Reported measurements

When ZnC4O4N3H3 (Pca21, 60 atoms per cell, 123 K, diffraction) is measured, the unit-cell volume is 701 Å³.
When LaCo2Si2 (I4/mmm, 10 atoms per cell, diffraction) is measured, the unit-cell volume is 163 Å³.
When VN (Fm-3m, 8 atoms per cell, 293 K, diffraction) is measured, the unit-cell volume is 71 Å³.
Researchers measured Mg2Si (C1, Fm-3m, Z = 4) and found that its unit-cell volume is 250 Å³.
Researchers measured NiS (millerite type, R3m, hexagonal axes, 18 atoms per cell, low-temperature phase) and found that its unit-cell volume is 250 Å³.
When GdIn3 (Pm-3m, 4 atoms per cell, powder, 297 K, X-ray diffraction) is measured, the unit-cell volume is 98 Å³.
When As (A7, R-3m, hexagonal axes, 6 atoms per cell, 293 K) is measured, the unit-cell volume is 129 Å³.
Researchers measured LaRu4As12 (filled skutterudite, Im-3, Z = 2) and found that its unit-cell volume is 616 Å³.
When ThMg2 (β, MgCu2 type, Fd-3m, 24 atoms per cell) is measured, the unit-cell volume is 629 Å³.
When FeCr2O4 (chromite, Fd-3m, Z = 8) is measured, the unit-cell volume is 581 Å³.
When ZrRh3 (Pm-3m, Z = 1, diffraction) is measured, the unit-cell volume is 60 Å³.
Researchers measured CsHoZnTe3 (Cmcm, 24 atoms per cell, 153 K, diffraction) and found that its unit-cell volume is 848 Å³.